Computed values

When Be2CdSe3 [No. 43] is calculated with a hybrid's calculation of manganese's light (HSE06 ΔSCF on r2SCAN+U's structure, scaled to measurement), the Mn²⁺ emission energy is 2.09 eV.

When ilmenite-type ZnGeO3 [R-3] is calculated with a hybrid's calculation of manganese's light (HSE06 ΔSCF on r2SCAN+U's structure, scaled to measurement), the Mn²⁺ emission energy is 1.93 eV.